Q: What does r²SCAN+rVV10 shifted to the HSE06 gap give for KNa2DyCl6 [R3] (remark: 4f levels left out)?
A: The direct optical absorption onset E_onset at 1 μm⁻¹ is 6.97 eV, the theoretical absorption edge offset above Eg is 0.01 eV, the direct optical absorption onset E_onset at 10 μm⁻¹ is 7.03 eV, the optical absorption coefficient for vertical transitions at a wavelength of 589 nm is 0.00 per μm and the ideal solar cell efficiency for a 0.5 μm thick absorber with direct absorption only is 0.0 %.

Q: What does HSE06 give for Dy2Mo2O7 [I41/a] (remark: 4f levels left out)?
A: The theoretical bandgap energy is 0.93 eV.
Experimentally, Dy2Mo2O7 (Fd-3m) has a band gap of 0.17 eV (single crystal, 10 K, optical conductivity).

Q: What does r²SCAN give for Y3NiAg [C2/m]?
A: The Curie temp. is 25 K, the mean-field transition temperature TMF is 41 K, the θCW is 41 K and the magnon bandwidth W is 164 meV.

Q: What does PET-OMat-S (machine-learned potential) give for ZrTi2V6 [C2/m]?
A: The ΔEf is 0.11 eV per atom.

Q: What does HSE06+D3(BJ) give for TiClBr3 [Cc]?
A: The average volume per atom is 27.5 Å^3/atom.

Q: What does r²SCAN give for a randomly mixed alloy of Ge2.667Si0.333N4 [P6_3/m]?
A: The average volume per atom is 12.1 Å^3/atom.

Task: estimate the r²SCAN result for Ni2ZrGe [Cmcm].
Answer: ρλ figure of merit along the worst transport axis 21.8 ×10⁻¹⁶ Ω m²

Task: estimate the PET-OMat-S+D3(BJ) (machine-learned potential) result for chalcopyrite magnesium germanium arsenide.
Answer: ΔEf -0.21 eV per atom

Task: estimate the r²SCAN+U+rVV10 result for CdMn2Cl6 [P-31m].
Answer: effective mass of electrons 0.62 mₑ

Task: estimate the r²SCAN+rVV10 result for MgGa2Te4 [I-42m] (at 600 K).
Answer: κL,a 3.8 W/m-K, κL,b 3.8 W/m-K and c-axis phonon thermal conductivity kph 1.6 W/m-K

Q: What does r²SCAN give for Gd2Ni2In [Cmmm]?
A: The logarithmic derivative of the magnetic moment with respect to volume is 0.01 and the incompressibility K is 80.3 GPa.

Task: estimate the r²SCAN+rVV10 result for NbCl4F [P-1].
Answer: theoretical bandgap energy 2.86 eV